the Rh-Ga compound RhGa3 (Pm-3m, cubic) was studied in PBEsol, where its density of states within about 0.2 eV of the Fermi energy equals 0.554 states/eV per atom.

Within LDA, the Co-Al compound CoAl4 (I4/m, tetragonal) is found to have a density of states within about 0.2 eV of the Fermi energy of 0.448 states/eV per atom.

Within PBEsol, rock-salt scandium monosulfide (Fm-3m, cubic) (at 7.5 GPa) is found to have a density of states within about 0.2 eV of the Fermi energy of 0.463 states/eV per atom, a mean Fermi speed of 8.012 10⁵ m/s, a Voigt–Reuss–Hill shear modulus of 70.07 GPa, an aggregate Young's modulus Y (VRH) of 180.5 GPa, an elastic stiffness constant C11 of 353.1 GPa and an elastic stiffness constant C12 of 36.15 GPa.

Within PBE, the hafnium tungsten carbide HfWC (P3m1, trigonal) is found to have a density of states within about 0.2 eV of the Fermi energy of 0.329 states/eV per atom and a mean Fermi speed of 2.206 10⁵ m/s.

Ti (P6/mmm) (at 8 GPa) was studied in PBEsol, where its density of states within about 0.2 eV of the Fermi energy equals 0.930 states/eV per atom, its mean Fermi speed equals 2.493 10⁵ m/s, its orientationally averaged unscreened plasma frequency equals 3.682 eV, its free-carrier plasma energy in the ab plane equals 3.668 eV, its c-axis Drude plasma frequency equals 3.711 eV and its ⟨ρλ⟩ (orientational average) equals 11.79 10⁻¹⁶ Ω m². Measurements on Ti (P63/mmc) at ambient pressure find a plasma energy of 2.52 eV (Drude fit by eye to infrared optical constants).

LaCu2Si2 (I4/mmm) was studied in PW91, where its density of states within about 0.2 eV of the Fermi energy equals 0.290 states/eV per atom.

CuAl2 (P-3m1) was studied in LDA, where its density of states within about 0.2 eV of the Fermi energy equals 0.218 states/eV per atom.

Within PBE, the hafnium germanide Hf2Ge (I4/mcm, tetragonal) (+2.4% biaxial strain in the (001) plane, other dimensions held) (remark: doubtful: the k-mesh, or the interpolation on it, may be too coarse) is found to have a density of states within about 0.2 eV of the Fermi energy of 0.320 states/eV per atom.